DFT results

Measurements on MgSiO3 (enstatite, Pbca) find a band gap of 8.8 eV (300 K, normal-incidence specular reflectance). protoenstatite (magnesium metasilicate) was studied in HSE06, where its calculated minimum direct band gap equals 6.63 eV.
Tl3PmTb2S6 (space group C2/m) was studied in r2SCAN+rVV10 (remark: 4f levels left out), where its calculated minimum direct band gap equals 2.21 eV, its bandgap calculated with spin–orbit coupling (SOC) equals 1.76 eV and its calculated min. direct gap (incl. SOC) equals 2.03 eV.
Within HSE06, tetragonal Ga₄GeSb₂Te (space group I4̄2m) is found to have a calculated minimum direct band gap of 0.79 eV, a mass per unit volume of 5.39 g/cm³ and a formation energy with respect to competing phases of 6 meV per atom.
As measured, CaTiO3 (orthorhombic perovskite, Pnma) has a smallest direct gap of 3.5 eV (Gamma-Gamma, approximate). rhombohedral calcium titanate (space group R3c) was studied in HSE06, where its calculated minimum direct band gap equals 4.49 eV.
As measured, MgSnN2 (alloy, Fm-3m) has a band gap of 2.3 eV. Within HSE06, MgSnN2 (space group Pna21) is found to have a calculated minimum direct band gap of 2.27 eV and a bandgap calculated with spin–orbit coupling (SOC) of 2.27 eV.
Within HSE06, triclinic C₁₃H₁₃FO₄S (space group P1̄) is found to have a calculated minimum direct band gap of 4.52 eV and a bandgap calculated with spin–orbit coupling (SOC) of 4.45 eV.
monoclinic BaIn₂P₂ (space group P2₁/c) was studied in HSE06, where its calculated minimum direct band gap equals 1.82 eV and its bandgap calculated with spin–orbit coupling (SOC) equals 1.67 eV.
Within HSE06, C25H34O3 (space group P1) is found to have a calculated minimum direct band gap of 4.13 eV and a bandgap calculated with spin–orbit coupling (SOC) of 4.11 eV.
Within r²SCAN, rhombohedral praseodymium aluminate (remark: 4f levels left out) is found to have a calculated minimum direct band gap of 4.53 eV.
monoclinic KMo₂NaO₄ (space group C2/m) was studied in r2SCAN+U, where its calculated minimum direct band gap equals 3.13 eV.
Ba3Ti2VO8 (space group P-3m1) was studied in HSE06, where its calculated minimum direct band gap equals 3.13 eV.
Within HSE06, cubic GeO₈Sr₆ (space group Fm3̄m) is found to have a calculated minimum direct band gap of 3.34 eV and a bandgap calculated with spin–orbit coupling (SOC) of 3.18 eV.
Rb2SrMnF6 (space group Fm-3m) was studied in HSE06, where its calculated minimum direct band gap equals 4.86 eV.
Within HSE06, tetragonal As₂Ni₄Sb₂Zr₃ (space group I4̄2m) is found to have a calculated minimum direct band gap of 1.36 eV, a bandgap calculated with spin–orbit coupling (SOC) of 0.74 eV and a calculated min. direct gap (incl. SOC) of 1.31 eV.
Within r²SCAN, Sc2IrO6 (space group P42/mnm) is found to have a calculated minimum direct band gap of 0.41 eV.
Within HSE06, Sb6O7(SO4)2 (space group Ccc2) is found to have a calculated minimum direct band gap of 4.60 eV, a bandgap calculated with spin–orbit coupling (SOC) of 4.51 eV and a calculated min. direct gap (incl. SOC) of 4.54 eV.